When Zn2In2Bi [P4/mbm] is calculated with r2SCAN meta-GGA (remark: metallic, and in good metals electrons carry most of the heat), the K/μ is 5.24, the longitudinal wave speed cL is 2.76 km/s, the transverse acoustic velocity is 1.08 km/s, the vm is 1.22 km/s, the Debye temperature is 127 K and the minimum lattice contribution to the thermal conductivity is 0.34 W/(m·K).
We ran r2SCAN meta-GGA on Li4As2O7 [P-1] and found that its K/μ is 1.77, its longitudinal wave speed cL is 5.36 km/s, its transverse acoustic velocity is 3.04 km/s, its vm is 3.38 km/s, its Debye temperature is 445 K and its minimum lattice contribution to the thermal conductivity is 1.2 W/(m·K).
We ran r2SCAN meta-GGA on Pt4GaSi3 [Pm] (remark: metallic, and in good metals electrons carry most of the heat) and found that its K/μ is 2.37, its longitudinal wave speed cL is 4.76 km/s, its transverse acoustic velocity is 2.47 km/s, its vm is 2.77 km/s, its Debye temperature is 332 K and its minimum lattice contribution to the thermal conductivity is 0.88 W/(m·K).
As measured, TbB6 (Pm-3m) has a Debye temperature of 690 K. When TbB6 [Pm-3m] is calculated with r2SCAN meta-GGA (remark: metallic, and in good metals electrons carry most of the heat), the K/μ is 1.98, the longitudinal wave speed cL is 7.49 km/s, the transverse acoustic velocity is 4.11 km/s, the vm is 4.58 km/s, the Debye temperature is 639 K and the minimum lattice contribution to the thermal conductivity is 1.9 W/(m·K).
When SrMgPt2Zn2 [P-3m1] is calculated with r2SCAN meta-GGA (remark: metallic, and in good metals electrons carry most of the heat), the K/μ is 2.69, the longitudinal wave speed cL is 3.65 km/s, the transverse acoustic velocity is 1.82 km/s, the vm is 2.04 km/s, the Debye temperature is 225 K and the minimum lattice contribution to the thermal conductivity is 0.55 W/(m·K).
When Y5Zr4Co4 [I4/m] is calculated with r2SCAN meta-GGA (remark: metallic, and in good metals electrons carry most of the heat), the K/μ is 1.97, the longitudinal wave speed cL is 4.49 km/s, the transverse acoustic velocity is 2.47 km/s, the vm is 2.75 km/s, the Debye temperature is 291 K and the minimum lattice contribution to the thermal conductivity is 0.66 W/(m·K).
We ran r2SCAN meta-GGA on LaZrIr [P4/nmm] (remark: metallic, and in good metals electrons carry most of the heat) and found that its K/μ is 4.88, its longitudinal wave speed cL is 3.65 km/s, its transverse acoustic velocity is 1.47 km/s, its vm is 1.66 km/s, its Debye temperature is 169 K and its minimum lattice contribution to the thermal conductivity is 0.43 W/(m·K).
When MgNiAl3 [Pnma] is calculated with r2SCAN meta-GGA (remark: metallic, and in good metals electrons carry most of the heat), the K/μ is 2.02, the longitudinal wave speed cL is 6.59 km/s, the transverse acoustic velocity is 3.59 km/s, the vm is 4.01 km/s, the Debye temperature is 472 K and the minimum lattice contribution to the thermal conductivity is 1.2 W/(m·K).
When Ca2Pd4InSb3 [P-4m2] is calculated with r2SCAN meta-GGA (remark: metallic, and in good metals electrons carry most of the heat), the K/μ is 4.55, the longitudinal wave speed cL is 3.86 km/s, the transverse acoustic velocity is 1.59 km/s, the vm is 1.80 km/s, the Debye temperature is 191 K and the minimum lattice contribution to the thermal conductivity is 0.50 W/(m·K).
We ran r2SCAN meta-GGA on low-temperature Li3AsO4 and found that its K/μ is 1.74, its longitudinal wave speed cL is 6.27 km/s, its transverse acoustic velocity is 3.58 km/s, its vm is 3.97 km/s, its Debye temperature is 543 K and its minimum lattice contribution to the thermal conductivity is 1.6 W/(m·K).
When MoCrRh6 [P4/mmm] is calculated with r2SCAN meta-GGA (remark: metallic, and in good metals electrons carry most of the heat), the K/μ is 1.63, the longitudinal wave speed cL is 6.44 km/s, the transverse acoustic velocity is 3.74 km/s, the vm is 4.15 km/s, the Debye temperature is 514 K and the minimum lattice contribution to the thermal conductivity is 1.3 W/(m·K).
When Mg2Zn3SeS4 [I-4m2] is calculated with r2SCAN meta-GGA, the K/μ is 2.52, the longitudinal wave speed cL is 5.42 km/s, the transverse acoustic velocity is 2.76 km/s, the vm is 3.09 km/s, the Debye temperature is 332 K and the minimum lattice contribution to the thermal conductivity is 0.79 W/(m·K).
We ran r2SCAN meta-GGA on CaY5Mg6 [Immm] (remark: metallic, and in good metals electrons carry most of the heat) and found that its K/μ is 1.64, its longitudinal wave speed cL is 4.91 km/s, its transverse acoustic velocity is 2.85 km/s, its vm is 3.16 km/s, its Debye temperature is 309 K and its minimum lattice contribution to the thermal conductivity is 0.64 W/(m·K).
When MgAg2In [P4/mmm] is calculated with r2SCAN meta-GGA (remark: metallic, and in good metals electrons carry most of the heat), the K/μ is 3.59, the longitudinal wave speed cL is 3.55 km/s, the transverse acoustic velocity is 1.60 km/s, the vm is 1.80 km/s, the Debye temperature is 201 K and the minimum lattice contribution to the thermal conductivity is 0.53 W/(m·K).
When Sr2SbAs2 [P4/mbm] is calculated with r2SCAN+rVV10 (remark: metallic, and in good metals electrons carry most of the heat), the K/μ is 4.23, the longitudinal wave speed cL is 3.50 km/s, the transverse acoustic velocity is 1.48 km/s, the vm is 1.68 km/s, the Debye temperature is 165 K and the minimum lattice contribution to the thermal conductivity is 0.39 W/(m·K).
We ran r2SCAN meta-GGA on HfTaMoRh [F-43m] (remark: metallic, and in good metals electrons carry most of the heat) and found that its K/μ is 2.16, its longitudinal wave speed cL is 5.04 km/s, its transverse acoustic velocity is 2.70 km/s, its vm is 3.02 km/s, its Debye temperature is 351 K and its minimum lattice contribution to the thermal conductivity is 0.89 W/(m·K).
We ran r2SCAN meta-GGA on PdCu2Au6 [C2/m] (remark: metallic, and in good metals electrons carry most of the heat) and found that its K/μ is 5.43, its longitudinal wave speed cL is 3.47 km/s, its transverse acoustic velocity is 1.34 km/s, its vm is 1.51 km/s, its Debye temperature is 179 K and its minimum lattice contribution to the thermal conductivity is 0.54 W/(m·K).
When ScZrSeS [R3m] is calculated with r2SCAN meta-GGA (remark: metallic, and in good metals electrons carry most of the heat), the K/μ is 2.00, the longitudinal wave speed cL is 5.93 km/s, the transverse acoustic velocity is 3.25 km/s, the vm is 3.62 km/s, the Debye temperature is 404 K and the minimum lattice contribution to the thermal conductivity is 0.97 W/(m·K).
When V7Sn [I4/mmm] is calculated with r2SCAN meta-GGA (remark: metallic, and in good metals electrons carry most of the heat), the K/μ is 2.21, the longitudinal wave speed cL is 5.85 km/s, the transverse acoustic velocity is 3.11 km/s, the vm is 3.47 km/s, the Debye temperature is 424 K and the minimum lattice contribution to the thermal conductivity is 1.1 W/(m·K).
We ran r2SCAN meta-GGA on La2NiP2 [P63/mmc] (remark: metallic, and in good metals electrons carry most of the heat) and found that its K/μ is 2.01, its longitudinal wave speed cL is 5.21 km/s, its transverse acoustic velocity is 2.85 km/s, its vm is 3.18 km/s, its Debye temperature is 335 K and its minimum lattice contribution to the thermal conductivity is 0.76 W/(m·K).
When LiAlB2O5 [C2/c] is calculated with r2SCAN meta-GGA, the K/μ is 2.39, the longitudinal wave speed cL is 6.52 km/s, the transverse acoustic velocity is 3.38 km/s, the vm is 3.78 km/s, the Debye temperature is 503 K and the minimum lattice contribution to the thermal conductivity is 1.5 W/(m·K).
When SmTe2 [P4/nmm] is calculated with r2SCAN+rVV10 (remark: metallic, and in good metals electrons carry most of the heat), the K/μ is 2.21, the longitudinal wave speed cL is 3.68 km/s, the transverse acoustic velocity is 1.95 km/s, the vm is 2.18 km/s, the Debye temperature is 210 K and the minimum lattice contribution to the thermal conductivity is 0.44 W/(m·K).
When Ba2AgCo3F12 [C2/m] is calculated with r2SCAN+U, the K/μ is 2.31, the longitudinal wave speed cL is 4.05 km/s, the transverse acoustic velocity is 2.12 km/s, the vm is 2.37 km/s, the Debye temperature is 292 K and the minimum lattice contribution to the thermal conductivity is 0.79 W/(m·K).
When La2C2S [C2/c] is calculated with r2SCAN meta-GGA (remark: metallic, and in good metals electrons carry most of the heat), the K/μ is 1.93, the longitudinal wave speed cL is 5.06 km/s, the transverse acoustic velocity is 2.80 km/s, the vm is 3.12 km/s, the Debye temperature is 338 K and the minimum lattice contribution to the thermal conductivity is 0.78 W/(m·K).
When CoMn2FeN4 [I-4] is calculated with r2SCAN meta-GGA (remark: metallic, and in good metals electrons carry most of the heat), the K/μ is 2.99, the longitudinal wave speed cL is 6.62 km/s, the transverse acoustic velocity is 3.18 km/s, the vm is 3.58 km/s, the Debye temperature is 486 K and the minimum lattice contribution to the thermal conductivity is 1.5 W/(m·K).
We ran r2SCAN+rVV10 on La6P3TeSe2 [C2/m] (remark: metallic, and in good metals electrons carry most of the heat) and found that its K/μ is 1.78, its longitudinal wave speed cL is 4.70 km/s, its transverse acoustic velocity is 2.66 km/s, its vm is 2.96 km/s, its Debye temperature is 288 K and its minimum lattice contribution to the thermal conductivity is 0.59 W/(m·K).
We ran r2SCAN meta-GGA on Y2Rh3Sb [P63/mmc] (remark: metallic, and in good metals electrons carry most of the heat) and found that its K/μ is 2.52, its longitudinal wave speed cL is 4.95 km/s, its transverse acoustic velocity is 2.52 km/s, its vm is 2.82 km/s, its Debye temperature is 316 K and its minimum lattice contribution to the thermal conductivity is 0.78 W/(m·K).
When Y6Se5 [C2/m] is calculated with r2SCAN+rVV10 (remark: metallic, and in good metals electrons carry most of the heat), the K/μ is 2.16, the longitudinal wave speed cL is 4.75 km/s, the transverse acoustic velocity is 2.54 km/s, the vm is 2.84 km/s, the Debye temperature is 289 K and the minimum lattice contribution to the thermal conductivity is 0.64 W/(m·K).
When ThIr (Cmcm) is measured, the Debye temperature is 176.6 K (orthorhombic, calorimetric, relaxation calorimetry). When CrB-type ThIr is calculated with r2SCAN meta-GGA (remark: metallic, and in good metals electrons carry most of the heat), the K/μ is 6.53, the longitudinal wave speed cL is 3.34 km/s, the transverse acoustic velocity is 1.19 km/s, the vm is 1.35 km/s, the Debye temperature is 141 K and the minimum lattice contribution to the thermal conductivity is 0.39 W/(m·K).
When Al2IrO6 [P42/mnm] is calculated with r2SCAN meta-GGA, the K/μ is 1.89, the longitudinal wave speed cL is 7.90 km/s, the transverse acoustic velocity is 4.40 km/s, the vm is 4.90 km/s, the Debye temperature is 689 K and the minimum lattice contribution to the thermal conductivity is 2.1 W/(m·K).
We ran r2SCAN+U on Sr6Co5O15 [C2] and found that its K/μ is 1.91, its longitudinal wave speed cL is 5.98 km/s, its transverse acoustic velocity is 3.32 km/s, its vm is 3.70 km/s, its Debye temperature is 474 K and its minimum lattice contribution to the thermal conductivity is 1.3 W/(m·K).
When Sc7Te [Cmcm] is calculated with r2SCAN meta-GGA (remark: metallic, and in good metals electrons carry most of the heat), the K/μ is 1.62, the longitudinal wave speed cL is 5.46 km/s, the transverse acoustic velocity is 3.17 km/s, the vm is 3.52 km/s, the Debye temperature is 361 K and the minimum lattice contribution to the thermal conductivity is 0.78 W/(m·K).